DyCo2In (Pmma)
functional: r²SCAN
volume per atom: 18 Å^3/atom

Fe2WAl (Fm-3m)
functional: r²SCAN
volume per atom: 13 Å^3/atom

La3Cu9Zn2 (Immm)
functional: r²SCAN
volume per atom: 17 Å^3/atom

HfPdCuGa (F-43m)
functional: PET-OMAD-S (machine-learned potential)
volume per atom: 15 Å^3/atom

barium zinc oxide (P4/nmm)
functional: PET-OMat-S (machine-learned potential)
volume per atom: 16 Å^3/atom
measured: BaZnO2 (P3121): volume = 16.84 Å³/atom (diffraction)

TaRuIrGa (I-4m2)
functional: r²SCAN
volume per atom: 15 Å^3/atom

TiRh2Ge (I4/mmm)
functional: r²SCAN
volume per atom: 14 Å^3/atom

MgYAu2Cd2 (P-3m1)
functional: r2SCAN+D3(BJ)-ATM+SOC
volume per atom: 21 Å^3/atom

NiPd2Pt (P4/mmm)
functional: r²SCAN
volume per atom: 14 Å^3/atom

ZrTi2Se6 (C2/m), +1% biaxial strain in the (001) plane
functional: rev-vdW-DF2
volume per atom: 24 Å^3/atom

ScHf4N4 (I4/m)
functional: r²SCAN
volume per atom: 13 Å^3/atom

hexagonal trisodium antimonide (P63/mmc)
functional: rVV10
volume per atom: 29 Å^3/atom
measured: volume = 29.48 Å³/atom (diffraction)

ZrNi15Sn4 (P4/mmm)
functional: r²SCAN
volume per atom: 13 Å^3/atom

NaLi6TaO6 (R-3m)
functional: r²SCAN
volume per atom: 10 Å^3/atom

MnCo3 (Fm-3m)
functional: r²SCAN
volume per atom: 12 Å^3/atom

Co2In (P63/mmc)
functional: HSE
remark: doubtful: the run may have ended in a false, metastable or unconverged electronic or spin state
volume per atom: 16 Å^3/atom

In4GaP4As (Imm2)
functional: GGA-PBEsol
volume per atom: 25 Å^3/atom

SrRuO4 (I41/a)
functional: r²SCAN
volume per atom: 15 Å^3/atom

BiCoVO5 (P-1)
functional: r2SCAN+U
volume per atom: 14 Å^3/atom

Zr3CrAl3Si2 (P-62m)
functional: r²SCAN
volume per atom: 17 Å^3/atom

U2Pu3O10 (C2/m)
functional: r2SCAN+U
volume per atom: 13 Å^3/atom

CaTlInPbI6 (R3)
functional: GGA-PBEsol
volume per atom: 43 Å^3/atom

CdTeF6 (R-3)
functional: r²SCAN
volume per atom: 16 Å^3/atom

Cs4VSe4 (P-421c)
functional: r²SCAN
volume per atom: 41 Å^3/atom